Co$_{2}$FeInSe$_{4}$ [I2$_{1}$2$_{1}$2$_{1}$] was studied in r²SCAN, where its computed band gap equals 0.00 eV.

Within HSE06, RaSn$_{2}$P$_{2}$ [I4$_{1}$/amd] is found to have a computed band gap of 1.15 eV.

Within GW (G0W0 from PBE), alpha-BeSO$_{4}$ (+2% equibiaxial strain in (001)) is found to have a computed band gap of 10.22 eV.

Within r²SCAN+rVV10, AgO [Cccm] is found to have a computed band gap of 0.00 eV. In the lab, AgO (P21/c) shows a band gap of 1.1 eV (upper end of a quoted experimental range).

α-NaFeO2-type SrHfN$_{2}$ was studied in HSE06, where its computed band gap equals 1.18 eV.

Within PBE+D3+SOC, SnS$_{2}$ [I-42d] (-4.5% equibiaxial strain in (100)) is found to have a computed band gap of 1.60 eV. In the lab, SnS2 (P-3m1) shows a band gap of 2.21 eV (single crystal, grown by chemical vapor transport).

Within HSE06, Ge$_{2}$SbTe$_{2}$I$_{3}$ [R3m] is found to have a computed band gap of 1.51 eV.

Within PBE0@PBE, HfPtSi [F-43m] (-1.5% biaxial strain in the (111) plane) is found to have a computed band gap of 2.15 eV.

Zr3Sn [P63/mmc] was studied in r²SCAN, where its computed band gap equals 0.00 eV. Experiment gives Zr3Sn (A15, Pm-3n) a band gap of 0 eV (a metal, no gap).

CuGaS2 [R-3m] was studied in LDA, where its computed band gap equals 0.00 eV. As measured, CuGaS2 (chalcopyrite, I-42d) has a band gap of 2.38 eV (298 K).

BaTiO$_{2}$S [Pm] was studied in HSE06, where its computed band gap equals 2.79 eV.

Within PBEsol, ordered Sc$_{0.5}$Ga$_{0.5}$N [Cm] is found to have a computed band gap of 1.81 eV.

zinc blende AlP [F-43m] (+1.6% biaxial strain in (110), no Poisson relaxation) was studied in r²SCAN+D3(BJ), where its computed band gap equals 1.88 eV. Experiment gives unstrained AlP (F-43m) a band gap of 2.45 eV (300 K, indirect absorption edge).

Within DD-RSH-CAM with spin-orbit coupling, K₄PRb₂Sb [R-3m] is found to have a computed band gap of 1.89 eV.

NaPF$_{6}$ [Fm-3m] (+4.5% equibiaxial strain in (001)) was studied in vdW-DF-C09, where its computed band gap equals 6.79 eV.

Within r²SCAN, Li2ZrS3 [Immm] is found to have a computed band gap of 1.29 eV.